DFT results

OFR2 run on Hf3Ga5 [Pmmm] finished: calculated band gap = 0.00 eV
HSE06 run on Ba2AlCr2F11 [P32] finished: calculated band gap = 4.71 eV
HSE06 run on CsRbPaO4 [I4mm] finished: calculated band gap = 0.58 eV
r²SCANh run on sperrylite (PtAs2) finished: calculated band gap = 0.76 eV; vs experimental value: band gap 0.5 eV (ceramic, thermal gap, approximate, resistivity vs temperature)
HSE06 run on Cs2CrRhS4 [C2/c] finished: calculated band gap = 0.97 eV
HSE06 run on PbNp(PO4)2 [R-3] finished: calculated band gap = 3.99 eV
LDA+U run on Hg2SO4 [P2/c] finished: calculated band gap = 1.99 eV
HSE06 run on Na5MnI8 [Cmmm] finished: calculated band gap = 0.57 eV
HSE06 run on CsK2OsO4 [I-4m2], (100)-oriented surface, thickness t = 12.8 Å finished: calculated band gap = 1.08 eV
HSE06 run on Li2Mg3PaSe6 [C2/m] finished: calculated band gap = 2.68 eV
HSE06 run on Mg2Y3Ag [P4/mmm], keeping the Mg2Sc3Ag lattice finished: calculated band gap = 0.00 eV
DD-RSH-CAM with spin-orbit coupling run on TaSbO4 [P-1] finished: calculated band gap = 4.34 eV; vs experimental value: TaSbO4 (Pna21): band gap 3.7 eV (powder, diffuse reflectance)
HSE06 run on La6SCl8 [R-3] finished: calculated band gap = 0.00 eV
HSE06 run on Cd0.733Mg0.267CN2 [R-3m], disordered solid solution finished: calculated band gap = 3.89 eV
r²SCAN+rVV10 run on HgSnBrCl [Pm] finished: calculated band gap = 1.37 eV
PBEsol run on Cu2CdPbS2Se2 [C2] finished: calculated band gap = 0.00 eV
r2SCAN run on WNi5Cu2 [I4/mmm] finished: calculated band gap = 0.00 eV
PBEsol run on Mg2NiCd [Fm-3m], keeping the Mg2NiCu lattice finished: calculated band gap = 0.00 eV
r²SCAN+rVV10 run on Ca3S2Cl2 [C2/m] finished: calculated band gap = 3.57 eV
r²SCAN+U+rVV10 run on Rb2NaCu2Cl6 [C2/m] finished: calculated band gap = 0.00 eV
r²SCAN+rVV10 run on RbAuSe [Cmcm] finished: calculated band gap = 2.10 eV
HSE06, corrected for spin-orbit coupling run on chalcopyrite CuInTe2 finished: calculated band gap = 0.78 eV; vs experimental value: band gap 0.95 eV
HSE06 run on scheelite-type NaNdMo2O8 (remark: 4f levels left out) finished: calculated band gap = 4.85 eV
HISS+SOC run on NiB4 [R-3m] finished: calculated band gap = 0.00 eV